DFT-r2SCAN predicts that the Mössbauer signal from 119Sn nuclei in Nb2Fe3Sn (space group P63/mmc) has an isomeric shift of Sn referred to CaSnO3 or SnO2 of 1.39 mm/s, a ΔEQ(Sn) of 0.19 mm/s, an electric field gradient (EFG) Vzz at tin nuclei of -2.25 ×10²¹ V/m² and an electric field gradient asymmetry η at the tin nucleus of 0.00.
MS-B86bl predicts that Mn3PtN (space group P-4m2) has a cell volume per atom of 12 Å³/atom. Experiment gives Mn3PtN (Pm-3m) a volume of 12.53 Å³/atom (diffraction).
r2SCAN+rVV10 shifted to the HSE06 gap gives ScPSe3S (space group P-1) a n∞ of 2.61, a high-frequency dielectric constant ε∞ of 6.80, a n(589 nm) of 2.87, a static electronic birefringence of 0.295, a birefringence Δn at 589 nm of 0.446 and a threshold energy for direct absorption of 1 per micrometer of 2.25 eV.
r2SCAN with HSE06 band edges gives zinc-site aluminum in Mg3ZnO4 (space group Cmmm) a (+/0) donor level above the valence band of 5.26 eV and a (+/0) donor level below the conduction band of 0.03 eV.
MACE-MPA-0 (machine-learned potential) predicts that Co5Ge (space group P-3m1) (pressurized to 10 GPa) has a cell volume per atom of 11 Å³/atom.
r2SCAN+rVV10 gives C13H14FNO7S (space group P21) a hole eff. mass (2° from bc-plane normal) of 26 mₑ.
r2SCAN + spin-orbit coupling gives Cs2PdSb2 (space group Cmcm) (remark: The undoped crystal's own electrons and holes change the coefficient by 10 μV/K or more up to 10¹⁹ per cm³ at 900 K, and the second set's often at heavier doping and lower temperature too. Those values, of which some even have their sign reversed, hang on the gap, and on giving electrons and holes the same relaxation time. HSE06 gives these bands a gap of 1.23 eV) an intrinsic Seebeck coefficient at 600 K of -437 μV/K and an intrinsic Seebeck coefficient at 900 K of -359 μV/K.
r2SCAN+rVV10 gives W3MoTe2Se2S4 (space group P3m1) a cell volume per atom of 20 Å³/atom.
PBEsol + spin-orbit coupling predicts that Ir4SiP (space group P4/mmm) has a median phonon energy weighted by contribution to the resistivity at 77 K of 14 meV.
DFT-r2SCAN gives SrCaPt10 (space group Pmmm) an absorption cross section per unit volume of a small sphere in water from 400 to 700 nm of 16 μm²/μm³ and an absorption cross section per unit volume of a small sphere in water from 700 to 1350 nm of 3.9 μm²/μm³.
r2SCAN+rVV10 gives Ba3BiTe (space group P21/m) a C46 of -1.3 GPa.
DFT-r2SCAN gives RuAuAl2 (space group Cmmm) a wavelength at the reflectance minimum of 480 nm and a dip reflectivity R_dip of 34 %.
DFT-r2SCAN predicts that Ta12P7 (space group P-6) has a ρλ along the worst axis of 54.5 ×10⁻¹⁶ Ω m².
r2SCAN shifted to the HSE06 gap predicts that YCu5S4 (space group Immm) has a refractive index n along [100] at λ = 589 nm of 3.33, a refractive index at 589 nm for light polarized along b of 3.40 and a refractive index along the c axis at 589 nm of 3.09.
OFR2 predicts that PtGa (space group P63/mmc) has an average DOS within approximately ±0.2 eV of the Fermi level of 0.239 states/eV per atom.
DFT-r2SCAN gives the (10-10) facet of NaICl2 (space group P63/mmc) (t_film = 7.6 Å) a surface ionization energy of 6.3 eV.
DFT-r2SCAN predicts that AgC3O5N5 (space group P21/c) has a number of electrons in occupied 4d states per Ag atom of 9.9, a centre of gravity of the occupied Ag 4d states with respect to the top of the valence band of -1.31 eV, a number of electrons in occupied 2p states per C atom of 2.2, a centre of gravity of the occupied C 2p states with respect to the top of the valence band of -5.85 eV, a number of electrons in occupied 2p states per O atom of 4.2 and a centre of gravity of the occupied O 2p states with respect to the top of the valence band of -4.12 eV.
DFT (LDA) gives CsTl2I3 (space group P-3m1) a heat of formation of -1.4 eV atom⁻¹.
DFT (LDA) gives Mg4SeTe3 (space group Amm2) a cell volume per atom of 31 Å³/atom.
DFT-r2SCAN predicts that ZrNbCu2Ge4 (space group P4mm) has an ε1 at 633 nm of 2.1 and an imaginary dielectric function ε2(633 nm) of 31.
r2SCAN+rVV10 gives cubic rubidium bromide (100) on a wurtz-stannite AgCd2GaS4(100) substrate an interface separation energy of 0.388 J m⁻², a closest atomic contact across the interface of 3.04 Å and an interface dipole (ID) of -2.31 eV.
DFT-r2SCAN predicts that GdYAgIn (space group F-43m) has an absorption cross section per unit volume of a small sphere in water from 400 to 700 nm of 19 μm²/μm³ and an absorption cross section per unit volume of a small sphere in water from 700 to 1350 nm of 6.6 μm²/μm³.
r2SCAN+rVV10 gives K2MnTe2 (space group Ibam) a maximum integrated spin magnetization within an atomic sphere of 4.28 μB.
DFT-r2SCAN predicts that Ca2CuAu3Ge4 (space group P-4m2) has a ρλ along the worst axis of 17.6 ×10⁻¹⁶ Ω m².